First-principles data

When Ta2GaC MAX phase in P63/mmc, No. 194 is calculated with LDA, the calculated band gap is 0.00 eV.

As measured, WMoSe2S2 (alloy, P63/mmc) has an optical gap of 1.74 eV (nanostructure, UV-Vis absorbance). When WMoSe2S2 in P-6m2, No. 187 is calculated with HSE06+D3, the calculated band gap is 0.95 eV.

When K2NaI3 in Immm, No. 71 is calculated with HSE06, the calculated band gap is 4.80 eV.

When BaAl2Sb2O7 in R32 is calculated with r2SCAN, the calculated band gap is 3.78 eV.

When BeAg2SiO4 in I-4, No. 82 is calculated with DD-r2SCANH, the calculated band gap is 3.75 eV.

We ran DD-r2SCANH on SnGeSiO6 in P312, No. 149 and found that its calculated band gap is 5.59 eV.

We ran HSE06 on TiSnF6 in Fm-3m and found that its calculated band gap is 3.92 eV.

We ran HSE06 on Al4P2AsSb in Amm2, No. 38 (biaxially strained by +1.5% in the (001) plane) and found that its calculated band gap is 1.29 eV.